β-CoAl
functional: r2SCAN meta-GGA
largest local moment: 0.59 Bohr magnetons
J_s: 0.00 T
absolute spin polarisation at the Fermi level: 0.00 %
FM stabilisation energy against the most favourable competing order: -21 meV per magnetic atom

Tl2PtI4Br2 [C2/m]
functional: r2SCAN+rVV10
average partial charge on thallium by Bader partitioning: 0.67 e
average partial charge on platinum by Bader partitioning: 0.31 e
average partial charge on iodine by Bader partitioning: -0.22 e
average partial charge on bromine by Bader partitioning: -0.38 e

Ba2CaRuSe6 [I4/m], -2.4% biaxial strain in the (001) plane
functional: PBEsol+DMFT
long-time d-shell moment in the paramagnet (maximum over sites): 0.071 Bohr magnetons
largest instantaneous d-shell moment m_inst: 1.256 Bohr magnetons

tetragonal VCu2Zn3 [No. 123]
functional: r2SCAN meta-GGA
CIELAB lightness: 83
CIELAB a*: -1
yellowness (b*): 3
metric chroma C*_ab: 3

hexagonal Ba5Re3O15Cl [No. 185], Cl self-interstitial
functional: r2SCAN with HSE06 band edges
(1+/0) CTL above the VBM: 1.45 eV
(1+/0) CTL below the CBM: 2.65 eV
(0/1-) CTL above the VBM: 1.94 eV
(0/1-) CTL below the CBM: 2.16 eV

tetragonal Ti6FeCo [No. 139]
functional: r2SCAN meta-GGA
bulk modulus: 123 GPa

orthorhombic CsHgScTeSe2 [No. 63]
functional: HSEsol
electronic part of the relative permittivity (ε_el): 6.35
frequency of the softest optical mode at the Brillouin-zone center: 20 cm^-1
ω_max(Γ) with LO–TO splitting: 256 cm^-1

Zr6GaBi2 [P-62m]
functional: r2SCAN meta-GGA
bulk resistivity times mean free path along the axis where the product is largest: 81.1 ×10⁻¹⁶ Ω m²

trigonal BaCaAu2In2 [No. 164]
functional: r2SCAN meta-GGA
bulk modulus: 48 GPa

orthorhombic La3Ga2Al3 [No. 63]
functional: r2SCAN meta-GGA
plasma frequency ω_p: 2.32 eV
Fermi-surface rms average of v_F: 3.02 ×10⁵ m/s
electrical resistivity times electron MFP: 29.2 ×10⁻¹⁶ Ω m²
ħω_p,min: 1.78 eV
maximum Drude plasma frequency: 2.65 eV
ρ × λ (best axis): 22.9 ×10⁻¹⁶ Ω m²

monoclinic TiCrSi4 [No. 3]
functional: r2SCAN meta-GGA
Ti 3d electron count per atom (filled states): 3.3
titanium 3d band centre (filled states only, Fermi level at zero): -2.17 eV
Cr 3d electron count per atom (filled states): 5.5
chromium 3d band centre (filled states only, Fermi level at zero): -2.19 eV
Si 3p electron count per atom (filled states): 2.7
silicon 3p band centre (filled states only, Fermi level at zero): -4.70 eV

Hf2Cu–diamond(111) interface
functional: r2SCAN with HSE06 band edges
remark: this method failed its lab check
electron injection barrier: 3.93 eV
hole injection barrier: 1.37 eV

cubic Sr3CaO4 [No. 221]
functional: r2SCAN meta-GGA
crystallographic density D_x: 4.64 g/cm3
formation energy ΔE_cp relative to the most competing phases: 38 meV atom⁻¹
cohesive energy (E_coh): 5.35 eV per atom

rhombohedral BiSc3(BO3)4 [No. 155]
functional: r2SCAN meta-GGA
refractive index for light polarized perpendicular to the c axis: 1.986
refractive index for light polarized along the c axis: 1.897

Y6Ni2Pt [Immm]
functional: r2SCAN meta-GGA
density of states at the Fermi energy including spin-orbit interaction: 0.75 per eV per atom
E_coh with spin-orbit coupling: 4.78 eV per atom

amorphous indium-germanium-arsenic-selenium (18 at.% In, 10 at.% Ge, 27 at.% As and 45 at.% Se)
functional: r2SCAN meta-GGA
remark: a learned potential made the glass
ε_s: 16.936

monoclinic LuICl2 [No. 12]
functional: r2SCAN+rVV10
Bader volume averaged over Lu sites: 13.8 Å3
Bader volume averaged over I sites: 49.9 Å3
Bader volume averaged over Cl sites: 32.7 Å3

HfZr5BC5 [C2/m], no spin
functional: r2SCAN meta-GGA
crystallographic density D_x: 7.39 g/cm3
cohesive energy (E_coh): 7.50 eV per atom
total DOS at the Fermi energy: 0.223 per eV per atom

monoclinic Y5Ru2O12 [No. 12], Rh incorporated on the Ru sublattice, site fraction 1/4
functional: AM05
remark: doubtful: it includes the strain energy of another functional's geometry
energy of substitution: 0.9 eV

rhombohedral ZnIn2MnO6 [No. 146]
functional: r2SCAN meta-GGA
cell length a: 5.263 Å
cell parameter along the c axis: 13.86 Å

cubic Ni20Al3B6 [No. 225]
functional: r2SCAN meta-GGA
remark: without LO-TO splitting
top zone-centre optical mode: 581 cm^-1

triclinic SrSe4Br6 [No. 2]
functional: r2SCAN+rVV10
hull distance: 60 meV atom⁻¹
cohesive energy (E_coh): 2.64 eV per atom
crystallographic density D_x: 4.27 g/cm3

BaPdO3 [P63mc], +2.4% uniaxial strain along [11-20], other dimensions held
functional: HSE06 hybrid DFT
computed smallest valence-to-conduction band gap at the same k-point: 3.535 eV

hexagonal Ti6GeSb2 [No. 189]
functional: r2SCAN meta-GGA
density of states at the Fermi energy including spin-orbit interaction: 0.38 per eV per atom

AgTeS2 [Pmn21], +1% biaxial strain in the (010) plane
functional: DFT (PBEsol)
ΔE vs. the undeformed cell: 0.773 meV atom⁻¹
mean biaxial stress (tension positive): 0.527 GPa

trigonal SrCa2Te3 [No. 164], conduction electrons
functional: r2SCAN + SOC
maximum power factor per unit relaxation time (PF/τ) at 300 K: 10 ×10¹⁰ W/(m K² s)
maximum power factor per unit relaxation time (PF/τ) at 600 K: 29 ×10¹⁰ W/(m K² s)
maximum power factor per unit relaxation time (PF/τ) at 900 K: 51 ×10¹⁰ W/(m K² s)

tetragonal Pu5Si3 [No. 140]
functional: r2SCAN meta-GGA
bulk resistivity times mean free path along the axis where the product is largest: 65.4 ×10⁻¹⁶ Ω m²
transport spin polarization: -49 %

hexagonal Y10Al3Sb3 [No. 189]
functional: r2SCAN meta-GGA
J_s: 0.023 T
spin polarization at the Fermi level: -17 %

monoclinic Sr(IO3)2·H2O [No. 15]
functional: r2SCAN meta-GGA
electron–LO-phonon coupling constant α_e: 4.36
electron polaron stabilization energy: 164 meV
Fröhlich coupling constant α for holes: 9.02
effective LO phonon energy ħω_LO: 35 meV

InCr(BO3)2 [R-3]
functional: r2SCAN+U and HSE06
electronic part of the relative permittivity (ε_el): 3.66
ionic permittivity: 4.88
RI: 1.91
birefringence: 0.115
reflectivity below the band gap: 0.098
clamped-ion polarisability: 10.7 Å³ per formula unit

orthorhombic Ca3SiO [No. 74], -1.2% axial strain in the [010] direction
functional: r2SCAN+D4
mean atomic volume: 20 Å^3/atom
observed: unstrained Ca3SiO (Pnma): volume = 20.98 Å³/atom (diffraction)

trigonal NiAuSnSb [No. 156], (11-20) surface plane, thickness t = 4.1 Å
functional: PBEsol+DMFT
long-time d-shell moment in the paramagnet (maximum over sites): 0.063 Bohr magnetons
largest instantaneous d-shell moment m_inst: 0.967 Bohr magnetons
quasiparticle mass enhancement factor m*/m_b: 1.139